DFT results

compound	symmetry	case	measured	method	remark	result
orthorhombic Ir₂NiSe₅	Cmcm	-	-	r²SCAN+rVV10	-	resistivity times mean free path along worst axis 374 ×10⁻¹⁶ Ω m²
cubic PbPd₃	Pm3̄m	-	volume 16.16 Å³/atom (diffraction)	PET-MAD-S 1.6 (machine-learned potential)	-	volume 17.0 Å³/atom
rhombohedral Hf₄N₈NbSc₃	R3̄m	-	-	r²SCAN	-	electrons per atom (filled shells, N 2p) 4.2; band centre from the Fermi level (filled shells, N 2p) -5.31 eV
rhombohedral AcNaTe₂	R3̄m	-	-	r²SCAN+rVV10	-	electron mass (in the ab plane) 0.43 m_e; electron mass (along c) 0.49 m_e
orthorhombic F₄RbSc	Cmc2₁	face: (2 0 1)	-	r²SCAN	-	mean surface energy of the equilibrium shape 0.28 J/m²
monoclinic ordered InGaS₂.₅Se₀.₅	C2	[100] axis strained uniaxially by -3%	-	GGA-PBEsol	without LO-TO splitting	top optical phonon 353 cm-1
orthorhombic AgC₄Zr₆	Cmcm	-	-	r²SCAN	-	resistivity times mean free path along worst axis 50.8 ×10⁻¹⁶ Ω m²
orthorhombic AlTi₄ (105)	Imma	-	-	GGA-PBEsol	-	surface energy 2.12 J/m2